Compound	Symmetry	Case	Functional	Remark	Result	lab value
Si0.92Zr0.08Ox glass	-	-	r2SCAN+rVV10	a learned potential made the glass	average Born dynamical charge of oxygen -1.66 e; average Born dynamical charge of silicon 3.26 e; average Born dynamical charge of zirconium 4.12 e	-
Lu2WO6	P212121	W vacancy	r2SCAN with HSE06 band edges	-	number of singly occupied orbitals in the -6 charge state 0.00	-
Ca2LaNbO6	Pc	-	DFT-r2SCAN	-	Nb quadrupolar coupling magnitude 23.0 MHz; highest nuclear quadrupole resonance frequency of niobium 3.67 MHz	-
antifluorite Mg2Sn	Fm-3m, No. 225	-	r2SCAN0	-	lattice parameter along the a axis 6.735 Å	a = 6.763 Å (fluorite type)
BaCaZrSnO6	F-43m, No. 216	-	DFT-r2SCAN	-	density ρ 5.75 g cm⁻³	-
In(TeO3)Cl	P21/c, No. 14	300 K	r2SCAN+rVV10	-	third-order anharmonic force in classically sampled thermal configurations as a percent of the harmonic force 15; four-phonon percentage of the total scattering rate of heat-carrying phonons 6; off-diagonal contribution to lattice thermal conductivity in percent 6	-
Li9Mg2ZnO3	P-3m1, No. 164	-	DFT-PBEsol	-	formation energy -0.84 eV per atom	-
Ca3Cu4Ge4	Immm, No. 71	-	DFT-r2SCAN	-	elastic modulus c11 156 GPa; elastic modulus c12 30.3 GPa; elastic modulus c13 64.2 GPa; elastic modulus c22 106 GPa; elastic modulus c23 51.0 GPa; elastic modulus c33 138 GPa	-
Ti3Ni2IrAl3	P-62m	-	DFT-r2SCAN	-	Ni quadrupolar coupling magnitude 15.6 MHz; highest nuclear quadrupole resonance frequency of nickel 7.81 MHz; principal EFG component Vzz at the Al site 1.90 ×10²¹ V/m²; η of the EFG at Al 0.77; Al quadrupolar coupling magnitude 6.73 MHz; highest nuclear quadrupole resonance frequency of aluminum 1.85 MHz	-
Cs2Li2BaI6	C2/m, No. 12	-	r2SCAN+rVV10	-	Li quadrupolar coupling magnitude 0.200 MHz; highest nuclear quadrupole resonance frequency of lithium 0.100 MHz; principal EFG component Vzz at the Ba site -5.04 ×10²¹ V/m²; η of the EFG at Ba 0.11; Ba quadrupolar coupling magnitude 28.8 MHz; highest nuclear quadrupole resonance frequency of barium 14.4 MHz	-
W2RhPt6	C2/m, No. 12	-	DFT-r2SCAN	-	absorption cross section per unit volume of a small sphere in water from 400 to 700 nm 9.3 μm²/μm³; absorption cross section per unit volume of a small sphere in water from 700 to 1350 nm 2.8 μm²/μm³	-
AgP3Se6	C2	-	r2SCAN and r2SCAN+rVV10	-	ε_inf 10.1; ε0 − ε∞ 31.0; refractive index 3.17; double refraction 0.979; optical reflectivity at photon energies below Eg 0.271; electronic polarizability 42.9 Å³ per formula unit	-
ordered In0.2Ga0.8Sb	R3m, No. 160	-	DFT-HSE06	-	computed minimum direct energy gap 0.45 eV; computed SOC-corrected band gap 0.19 eV; computed lowest direct bandgap including spin-orbit interaction 0.19 eV	-
ordered Al0.5In0.5WO4	P-3m1, No. 164	-	PET-OMat-S (machine-learned potential)	-	atomic volume 17.3 Å3/atom	-
Ba4Sn3O10	I4/mmm	-	GW (G0W0@r2SCAN)	-	computed minimum direct energy gap 3.86 eV; quasiparticle weight at the valence band maximum 0.77; quasi-particle pole strength at the conduction band bottom 0.83; computed SOC-corrected band gap 3.54 eV; computed lowest direct bandgap including spin-orbit interaction 3.81 eV	-
Ba2Hg	I4/mmm, No. 139	-	r2SCAN+rVV10	metallic, and in good metals electrons carry most of the heat	Pugh's ductility index (B/G) 1.87; speed of longitudinal sound waves 2.26 km/s; sound velocity vT (shear mode) 1.26 km/s; average elastic wave velocity vm 1.41 km/s; θD 118 K; minimum phonon thermal conductivity 0.21 W/(m K)	-
rock-salt YbS	Fm-3m, No. 225	-	DFT-r2SCAN	-	B0 68 GPa	bulk modulus 72 GPa
metanatrolite (Na2Al2Si3O10)	C2, No. 5	-	DFT-r2SCAN	-	atomic volume 12.5 Å3/atom	volume 12.96 Å³/atom (diffraction)
ScI2	P63mc	-	r2SCAN+rVV10	-	net magnetic moment μ 0.16 Bohr magnetons per atom	-
SrPd4Sb2	P42/mnm	-	r2SCAN+rVV10	-	density ρ 9.01 g cm⁻³; decomposition energy ΔEd (compound minus competing phases) 29 meV/atom; cohesive energy 4.27 eV per atom; DOS(EF) 0.45 per eV per atom	-
PtIrO4	I41md, No. 109	-	r2SCAN shifted to the HSE06 gap	-	computed E_onset − Eg 0.10 eV; absorption threshold for vertical transitions at α = 10 μm⁻¹ 1.27 eV; α_dir(589 nm) 53 per μm; theoretical maximum power conversion efficiency of a 0.5 μm thick solar cell from direct absorption 29.4 %	-
CaAgP(10-10) [P-62m] on Cs2HgO2(001) [I4/mmm]	-	-	r2SCAN+rVV10 with HSE06 band edges	-	VBO (CaAgP − Cs2HgO2) 3.31 eV; CBO (CaAgP − Cs2HgO2) 0.04 eV	-
BaSrAgBi	F-43m	-	DFT-r2SCAN	-	lowest zone-centre optic mode frequency (negative when imaginary) 52.66 1/cm	-
FeCoGa2	I4/mmm, No. 139	-	DFT-r2SCAN	-	product of resistivity and electron mean free path along the least favourable axis 27.7 ×10⁻¹⁶ Ω m²	-